Within HSE06+D3(BJ), monoclinic GeBiTe2Se (C2, #5) (+0.5% isotropic strain within the (001) plane) is found to have a lowest optical phonon frequency at Γ (imaginary shown as negative) of 21.30 cm^-1.
Hf6CNO (P312) was studied in DFT (r2SCAN), where its lowest optical phonon frequency at Γ (imaginary shown as negative) equals 95.12 cm^-1.
cubic UV2 (Fd-3m, #227) was studied in DFT (LDA), where its lowest optical phonon frequency at Γ (imaginary shown as negative) equals 97.56 cm^-1.
Within DFT-PBEsol, rhombohedral Ag3LiS2 (R-3m, #166) is found to have a lowest optical phonon frequency at Γ (imaginary shown as negative) of -89.57 cm^-1, a mean electronic dielectric constant ε_∞ of 5.766, a static refractive index n(0) averaged over directions of 2.401 and an optical birefringence (extraordinary minus ordinary) of -0.291.
Within DFT-PBEsol, Sc3Ni2Hg (P4/mmm) (on the lattice of Sc3Ni2Zn) is found to have a lowest optical phonon frequency at Γ (imaginary shown as negative) of 75.40 cm^-1.
cubic MgYPt4 (F-43m, #216) was studied in DFT (r2SCAN), where its lowest optical phonon frequency at Γ (imaginary shown as negative) equals 18.88 cm^-1.
Within DFT (r2SCAN), antifluorite Li2Te (-0.5% isotropic strain within the (001) plane) is found to have a lowest optical phonon frequency at Γ (imaginary shown as negative) of 254.1 cm^-1, a mean electronic dielectric constant ε_∞ of 4.568, a static refractive index n(0) averaged over directions of 2.137 and an optical birefringence (extraordinary minus ordinary) of 0.004.
V3N (P6322) (on the lattice of Fe3N) was studied in PET-OMat-S (machine-learned potential), where its lowest optical phonon frequency at Γ (imaginary shown as negative) equals -69.83 cm^-1.
Within PET-MAD-S 1.6 (machine-learned potential), cubic YPdAu4 (F-43m, #216) is found to have a lowest optical phonon frequency at Γ (imaginary shown as negative) of 25.55 cm^-1.
Within DFT (r2SCAN), orthorhombic HfTiNiSi3 (Amm2, #38) is found to have a lowest optical phonon frequency at Γ (imaginary shown as negative) of 105.0 cm^-1.
xenotime-type LuPO4 (8 GPa) was studied in DFT (r2SCAN), where its lowest optical phonon frequency at Γ (imaginary shown as negative) equals 82.54 cm^-1, its κ_l,avg (300 K) equals 20.42 W/(m·K), its in-plane (⊥ c) lattice thermal conductivity at 300 K equals 19.52 W/(m·K), its c-axis κ_lat at 300 K equals 22.22 W/(m·K) and its orientation-averaged phonon thermal conductivity at 300 K for isotopically pure material equals 20.44 W/(m·K). Experiment gives LuPO4 (I41/amd) at ambient pressure a thermal conductivity of 11.97 W/(m K) (polycrystal, 98% dense, 293 K, from thermal diffusivity and specific heat).
tetragonal PbSiS4 (I-4, #82) was studied in PET-OMat-S (machine-learned potential), where its lowest optical phonon frequency at Γ (imaginary shown as negative) equals 71.91 cm^-1, its κ_l,avg (300 K) equals 2.804 W/(m·K), its in-plane (⊥ c) lattice thermal conductivity at 300 K equals 2.785 W/(m·K), its c-axis κ_lat at 300 K equals 2.841 W/(m·K) and its orientation-averaged phonon thermal conductivity at 300 K for isotopically pure material equals 2.812 W/(m·K).